[TPSS] rock-salt BaO in Fm-3m, cubic, pressurized to 8 GPa: atomic volume = 19.5 A^3/atom
[MACE-MPA-0 (machine-learned potential)] tetragonal Nb4Cr2IrRh in P4/mmm, tetragonal, 2/2 SL: atomic volume = 15.6 A^3/atom
[r2SCAN+rVV10] monoclinic MnNb2Te6 in C2/m, monoclinic: atomic volume = 26.7 A^3/atom
[MACE-MPA-0 (machine-learned potential)] monoclinic Co3AlCu3 in Cm, monoclinic: atomic volume = 12.0 A^3/atom
[r²SCAN] rhombohedral Al4C3 in R-3m, -2.4% uniaxial strain along [11-20]: atomic volume = 11.3 A^3/atom [observed: unstrained Al4C3 (R-3m): volume = 11.42 Å³/atom (diffraction)]
[r²SCAN] monoclinic Re3B in C2/m, monoclinic, spin-paired calculation: atomic volume = 12.3 A^3/atom [observed: Re3B (Cmcm): volume = 12.21 Å³/atom (diffraction)]
[SevenNet-l3i5+D3(BJ) (machine-learned potential)] C18Br6 in Fdd2, at 3 GPa: atomic volume = 16.2 A^3/atom [observed: C18Br6 (Fdd2) at ambient pressure: volume = 19.28 Å³/atom (150 K, diffraction)]
[PET-OMAD-S (machine-learned potential)] ZrTiZn2Si4 in P4mm: atomic volume = 14.7 A^3/atom
[HSE06] Sr3WO6 in C2/m, +1% biaxial strain in the (010) plane: atomic volume = 15.1 A^3/atom
[AM05] wurtz-stannite Cu2ZnSiS4: atomic volume = 17.7 A^3/atom [observed: volume = 18.26 Å³/atom (296 K, diffraction)]
[r2SCAN+rVV10] rhombohedral La2NiS in R-3m, rhombohedral: atomic volume = 25.5 A^3/atom
[PBEsol] tetragonal TaTi5Pt2 in P-4m2, tetragonal: atomic volume = 15.7 A^3/atom
[PBEsol] tetragonal CaRu2GeAs in I4mm, tetragonal: atomic volume = 17.6 A^3/atom
[r²SCAN] α-Na2Si2O5: atomic volume = 13.4 A^3/atom [observed: Na2Si2O5 (P21/c): volume = 13.64 Å³/atom (diffraction)]
[optB88-vdW] CdI2-type SiS2, +1.5% [11-20] uniaxial strain: atomic volume = 19.0 A^3/atom [observed: unstrained SiS2 (I-42d): volume = 21.34 Å³/atom (diffraction)]
[r²SCAN] tetragonal Zr4CuGa in I422, tetragonal: atomic volume = 19.6 A^3/atom
[r²SCAN] cubic BaBiO3 in Fm-3m: atomic volume = 16.7 A^3/atom [observed: volume = 16.90 Å³/atom (diffraction)]
[PBEsol] rhombohedral LiZnSeH in R-3m, rhombohedral: atomic volume = 15.6 A^3/atom
[r2SCAN+U] monoclinic Li5Ni5Co2O12 in C2, monoclinic: atomic volume = 8.4 A^3/atom
[r²SCAN] Pu3Cu2Si3 in Cmcm: atomic volume = 19.0 A^3/atom
[r²SCAN] rhombohedral ZnSnAsP in R3m, rhombohedral: atomic volume = 24.0 A^3/atom
[PBEsol] orthorhombic K2Au2Se3S in Amm2, orthorhombic: atomic volume = 26.3 A^3/atom
[r²SCAN] Ta2V4O9 in P-3c1: atomic volume = 11.0 A^3/atom
[r2SCAN+SOC] tetragonal In2PSb in P-4m2, tetragonal, pressurized to 3 GPa: atomic volume = 23.2 A^3/atom
[PET-OMat-S (machine-learned potential)] SrPtTe in I41md: atomic volume = 27.5 A^3/atom
[r2SCAN+U] trigonal CuCoCrF6 in P-31c, trigonal: atomic volume = 11.9 A^3/atom
[B3LYP] triclinic Pb7InZr8O24 in P1, triclinic: atomic volume = 15.0 A^3/atom
[r²SCAN] cubic Ca6Ge2NF in Fm-3m, cubic: atomic volume = 21.7 A^3/atom
[r2SCAN+rVV10] monoclinic Y6AsTe5 in C2/m, monoclinic: atomic volume = 28.3 A^3/atom
[PBEsol] GaBNP in Pmc21, -2.4% uniaxial strain along [100]: atomic volume = 11.5 A^3/atom
[r²SCAN] ZnxMg1−xGeP2 (x = 0.75) in I-42d, tetragonal, statistically disordered mixed crystal: atomic volume = 20.4 A^3/atom
[HSE06] hexagonal CsSrCO3F in P-6m2, hexagonal: atomic volume = 17.9 A^3/atom